Table 5. Ionization energy of some elements
Element	IE (eV)
hydrogen (H)	13.60
helium (He)	24.59